First-principles data

Task: estimate the HSE03 result for tetragonal YNa2Ba (space group P4/mmm, #123) (remark: doubtful: it relaxed to a cell whose proportions differ from the given one's by over 8%).
Answer: lowest Γ-point phonon frequency excluding acoustic modes (imaginary reported as negative) 43.25 cm-1

Task: estimate the PET-MAD-S 1.6 (machine-learned potential) result for TiRh2Li (space group P4/mmm).
Answer: lowest Γ-point phonon frequency excluding acoustic modes (imaginary reported as negative) 125.3 cm-1

Q: What does DFT-PBEsol give for orthorhombic Sn4Co (space group Ccce, #68)?
A: The lowest Γ-point phonon frequency excluding acoustic modes (imaginary reported as negative) is 49.44 cm-1.

Q: What does GFN1-xTB (tight binding) give for In5As4Sb (space group Imm2)?
A: The lowest Γ-point phonon frequency excluding acoustic modes (imaginary reported as negative) is -30.45 cm-1.

Q: What does DFT (r2SCAN) give for tetragonal AlLiO2 (space group I-42d, #122)?
A: The lowest Γ-point phonon frequency excluding acoustic modes (imaginary reported as negative) is 304.4 cm-1.

Task: estimate the PET-MAD-S 1.6 (machine-learned potential) result for tetragonal In3CuPd4 (space group P4/mmm, #123).
Answer: lowest Γ-point phonon frequency excluding acoustic modes (imaginary reported as negative) 56.68 cm-1

Q: What does PET-OMat-S (machine-learned potential) give for tetragonal Hf2CuAs3 (space group P-4m2, #115) (on the lattice of CuHf2Sb3)?
A: The lowest Γ-point phonon frequency excluding acoustic modes (imaginary reported as negative) is 40.35 cm-1.

Q: What does PET-OMAD-S (machine-learned potential) give for tetragonal AuCaAs (space group I41md, #109)?
A: The lowest Γ-point phonon frequency excluding acoustic modes (imaginary reported as negative) is 46.06 cm-1.

Q: What does PET-OMAD-S (machine-learned potential) give for cubic AlCuPdRh (space group F-43m, #216)?
A: The lowest Γ-point phonon frequency excluding acoustic modes (imaginary reported as negative) is 171.5 cm-1.

Q: What does DFT (r2SCAN) give for tetragonal ordered Ba0.75Ca0.25S (space group P4/mmm, #123)?
A: The lowest Γ-point phonon frequency excluding acoustic modes (imaginary reported as negative) is 35.33 cm-1, the ε_∞ (isotropic average) is 4.436, the orientationally averaged refractive index in the long-wavelength limit is 2.106 and the birefringence (n_e − n_o) is 0.002.

Task: estimate the DFT-PBEsol result for tetragonal ordered In0.2Ga0.4Al0.4As (space group I-4m2, #119).
Answer: lowest Γ-point phonon frequency excluding acoustic modes (imaginary reported as negative) 49.34 cm-1

Task: estimate the MACE-MPA-0 (machine-learned potential) result for tetragonal Zn6ScY (space group P4/mmm, #123).
Answer: lowest Γ-point phonon frequency excluding acoustic modes (imaginary reported as negative) 15.75 cm-1

Task: estimate the r2SCAN+D3(BJ) result for beta-GaSe (at 1 GPa) (remark: doubtful: the differences between the cells may be largely numerical noise or rounding).
Answer: lowest Γ-point phonon frequency excluding acoustic modes (imaginary reported as negative) 21.65 cm-1

Q: What does DFT (r2SCAN) give for PbTe (space group P63/mmc) (+1.6% uniaxial strain along [11-20], other dimensions held)?
A: The lowest Γ-point phonon frequency excluding acoustic modes (imaginary reported as negative) is -34.99 cm-1.

Task: estimate the SevenNet-0 (machine-learned potential) result for rhombohedral Cd2YSbO6 (space group R3, #146).
Answer: lowest Γ-point phonon frequency excluding acoustic modes (imaginary reported as negative) 84.42 cm-1

Q: What does MACE-MPA-0 (machine-learned potential) give for C40 CrSi2 (space group P6222, #180) (+1.5% uniaxial strain along [11-20])?
A: The lowest Γ-point phonon frequency excluding acoustic modes (imaginary reported as negative) is 203.8 cm-1.

Task: estimate the hybrid DFT (HSE06) result for tetragonal Pt4CdCa2Ge3 (space group P-4m2, #115).
Answer: lowest Γ-point phonon frequency excluding acoustic modes (imaginary reported as negative) 33.42 cm-1

Q: What does SevenNet-0+D3(BJ) (machine-learned potential) give for GeGaSbSe (space group P3m1)?
A: The lowest Γ-point phonon frequency excluding acoustic modes (imaginary reported as negative) is 39.05 cm-1.

Task: estimate the DFT-PBEsol result for orthorhombic ordered Sc0.75In0.25N (space group Pmmm, #47) (-2.4% biaxial strain in the (010) plane).
Answer: lowest Γ-point phonon frequency excluding acoustic modes (imaginary reported as negative) 147.2 cm-1

Q: What does hybrid DFT (HSE06) give for monoclinic Zr3Zn2O8 (space group C2/m, #12)?
A: The lowest Γ-point phonon frequency excluding acoustic modes (imaginary reported as negative) is 81.13 cm-1.

Q: What does DFT-PBEsol give for tetragonal Zn4BeSe5 (space group I-4m2, #119)?
A: The lowest Γ-point phonon frequency excluding acoustic modes (imaginary reported as negative) is 54.41 cm-1, the ε_∞ (isotropic average) is 7.106, the orientation-averaged phonon thermal conductivity at 300 K is 13.05 W/(m K), the lattice thermal conductivity κ_⊥ (normal to c) at 300 K is 14.51 W/(m K), the isotropic average of the lattice thermal conductivity tensor at 300 K in the absence of isotopic disorder is 13.69 W/(m K) and the orientationally averaged refractive index in the long-wavelength limit is 2.666.

Task: estimate the DFT-PBEsol result for tetragonal ordered PtS0.5Se0.5 (space group P-4m2, #115) (-1% uniaxial strain along [110]).
Answer: lowest Γ-point phonon frequency excluding acoustic modes (imaginary reported as negative) 97.15 cm-1

Q: What does PET-OMat-S (machine-learned potential) give for orthorhombic ordered In0.25Ga0.5Al0.25As (space group Amm2, #38) (-3% uniaxial strain along [100])?
A: The lowest Γ-point phonon frequency excluding acoustic modes (imaginary reported as negative) is 35.65 cm-1.

Q: What does r2SCAN+D3(BJ) give for monoclinic C5H4Br2OS2 (space group C2/c, #15) (at 1 GPa)?
A: The lowest Γ-point phonon frequency excluding acoustic modes (imaginary reported as negative) is 47.63 cm-1.

Q: What does PET-OMat-S (machine-learned potential) give for NaAlNH (space group P63mc)?
A: The lowest Γ-point phonon frequency excluding acoustic modes (imaginary reported as negative) is 104.2 cm-1.

Task: estimate the DFT-PBEsol result for tetragonal Ru2ZrSc (space group P4/mmm, #123).
Answer: lowest Γ-point phonon frequency excluding acoustic modes (imaginary reported as negative) 130.0 cm-1, basal-plane ρ_e-ph at 300 K 3.555 μΩ-cm, phonon-limited resistivity along the c axis at 300 K 3.940 μΩ-cm, e-ph coupling constant 0.112 and electron mean free path at 300 K 33.89 nm

Q: What does DFT-PBEsol give for TiPtCu2 (space group P4/mmm) (on the lattice of HfPtCu2)?
A: The lowest Γ-point phonon frequency excluding acoustic modes (imaginary reported as negative) is 81.53 cm-1.

Task: estimate the N12 result for NbAs (space group I41md) (+1.8% shear strain between [100] and [001]).
Answer: lowest Γ-point phonon frequency excluding acoustic modes (imaginary reported as negative) 155.3 cm-1

Task: estimate the LDA+U result for zinc-blende ZnSe (space group F-43m) (+0.75% uniaxial strain along [110]).
Answer: lowest Γ-point phonon frequency excluding acoustic modes (imaginary reported as negative) 217.9 cm-1, ε_∞ (isotropic average) 6.974 and orientationally averaged refractive index in the long-wavelength limit 2.641
As measured, unstrained ZnSe (F-43m) has an electronic permittivity of 5.9. As measured, unstrained ZnSe (cubic, F-43m) has a refractive index of 2.6 (single crystal, at 633 nm).

Task: estimate the DFT-PBEsol result for monoclinic AuAgPt2 (space group P2/m, #10) (+2% biaxial strain in the (001) plane, other dimensions held).
Answer: lowest Γ-point phonon frequency excluding acoustic modes (imaginary reported as negative) 69.38 cm-1

Task: estimate the DFT (r2SCAN) result for rhombohedral ordered In0.75Al0.25As0.25Sb0.75 (space group R3m, #160).
Answer: lowest Γ-point phonon frequency excluding acoustic modes (imaginary reported as negative) 30.72 cm-1

Q: What does DFT (r2SCAN) give for tetragonal ordered CdSn0.5Ge0.5P2 (space group I-4, #82) (+3.6% biaxial strain in the (100) plane, other dimensions held)?
A: The lowest Γ-point phonon frequency excluding acoustic modes (imaginary reported as negative) is 64.76 cm-1.